DFT results

crystal, symmetry, system, expt., method, remark, result
HfZr2Ru3 intermetallic, P4/mmm, -, -, r2SCAN, -, theoretical SOC-corrected band gap 0.00 eV
InAl2AsSb2, P3m1, -, -, PBEsol, -, G_VRH 26.44 GPa; aggregate Young's modulus Y (VRH) 68.01 GPa; elastic stiffness constant C11 90.86 GPa; elastic stiffness constant C12 35.68 GPa; elastic stiffness constant C13 30.22 GPa; elastic stiffness constant C33 103.0 GPa
Sr3Zn2Bi4 intermetallic, C2/m, -, -, r2SCAN+rVV10, -, ħω_p 1.99 eV; RMS Fermi velocity 5.23 ×10⁵ m/s; electrical resistivity times electron MFP 68.1 ×10⁻¹⁶ Ω m²; smallest intraband plasma frequency 0.95 eV; largest principal value of ωp 2.57 eV; ρλ product along the best axis 45.9 ×10⁻¹⁶ Ω m²
strontium lanthanum gallium sulfide (SrLaGaS4), P21/m, "(010) face, terminated by S over SrLaGaS2, from the bulk band edges", -, HSE06, -, surface ionization energy 6.31 eV
strontium yttrium osmium bromide (SrY6OsBr12), R-3, -, -, r2SCAN+rVV10, -, total spin moment (SOC included) 1.86 μB per formula unit
Nd2NiO4, Cmce, -, -, r2SCAN+U, -, ΔHf -2.97 eV/atom
cobalt nitride (Co4N), Pm-3m, +2% [111] uniaxial strain, -, PBEsol+DMFT, -, largest screened d-shell local moment in the paramagnetic phase 1.724 μB; largest instantaneous d-shell magnetic moment 1.921 μB
Ta3Al intermetallic, Pm-3n, (310) face, -, r2SCAN, -, γ_surf 2.48 J/m2
Li2TlPO4, I-42m, -, -, r2SCAN, without LO-TO splitting, maximum zone-center phonon frequency (no LO-TO splitting) 983 cm^-1
Sc2PtSn intermetallic, P21/m, -, -, r2SCAN, -, solar absorptance αs (opaque) 45 %; VLT (10 nm film) 26 %; width of the photon-energy range with hyperbolic dispersion 0.00 eV; interband ε2 averaged over 800–2500 nm 36
Sr4PtAu3 intermetallic, Pmm2, -, -, r2SCAN, -, imaginary part of the interband dielectric function at 3 eV 9.2; imaginary part of the interband dielectric function at 5 eV 4.3
barium strontium titanium oxide (BaSrTiO4), I4mm, -, -, r2SCAN, -, ab-plane hole mass 2.5 m₀; effective hole mass along the crystallographic c axis 1.6 m₀
Ti3SiN2, P63/mmc, -, -, r2SCAN+DMFT at 600 K with a fixed double counting, -, share of the density of states projected onto magnetic ions at the poorer gap edge in dynamical mean-field theory (0 if there is no gap or a wide band sets it) 0.00 %
Sn3SeS5, P3m1, +1.5% biaxial strain in the (0001) plane, -, rVV10, -, frequency of the lowest Γ-point optical mode (negative values denote imaginary frequencies) 24.38 cm^-1
magnesium rhodium antimonide (Mg3Rh4Sb), R-3m, -, -, r2SCAN, "metallic, and in good metals electrons carry most of the heat", Pugh's ratio B/G 1.74; P-wave velocity VP 5.58 km/s; transverse acoustic velocity 3.18 km/s; Debye velocity 3.54 km/s; Debye temp. 426 K; minimal lattice thermal conductivity (k_min) 1.1 W/m·K
scandium tantalum cobalt antimonide (ScTaCo2Sb2), Pmn21, -, -, r2SCAN, -, Pugh's ratio B/G 1.66; P-wave velocity VP 5.36 km/s; transverse acoustic velocity 3.10 km/s; Debye velocity 3.44 km/s; Debye temp. 393 K; minimal lattice thermal conductivity (k_min) 0.95 W/m·K
calcium silver oxide (Ca2AgO3), C2/m, -, -, r2SCAN, -, band gap pressure coefficient 5.9 meV/GPa; theoretical volume deformation potential of the band gap aV -0.60 eV; theoretical derivative of the smallest direct gap with respect to ln V -0.59 eV; slope of ln(magnetic moment) vs. ln(volume) -1.04; incompressibility K 101 GPa
MnIr(101) deposited on La2Si2O7(001), -, -, -, r2SCAN+rVV10, this method failed a lab check: work of separation, work of separation 1.35 J/m2
Mg2Ga2Sn intermetallic, P4/mbm, -, -, r2SCAN, -, average net Bader charge per Mg atom 1.53 e; average net Bader charge per Ga atom -1.28 e; average net Bader charge per Sn atom -0.51 e
mercury gallium selenide (HgGa2Se2), R-3m, -, -, PBEsol, doubtful: it relaxed to a cell whose proportions differ from the given one's by over 8%, theoretical lowest direct band-gap energy E_dir 0.973 eV
strontium copper iron oxide (Sr3CuFe2O8), Pmm2, -, -, r2SCAN+U, -, net spin moment 0.00 μB/atom
cesium thallium iodide (CsTlI4), P21/c, -, -, r2SCAN+rVV10 shifted to the HSE06 gap, -, static index of refraction (electronic only) 2.18; ε_inf 4.75; index of refraction n for 589 nm light 2.56; double refraction at long wavelengths 0.066; birefringence at 589 nm 0.248; optical absorption edge at 1 μm⁻¹ (direct transitions only) 2.14 eV
yttrium titanium oxide (Y2Ti3O9), Pnma, -, -, HSEsol, -, volume 11.4 Å³/atom
Ho2In intermetallic, P63/mmc, -, volume = 27.20 Å³/atom (diffraction), r2SCAN, -, volume 27.4 Å³/atom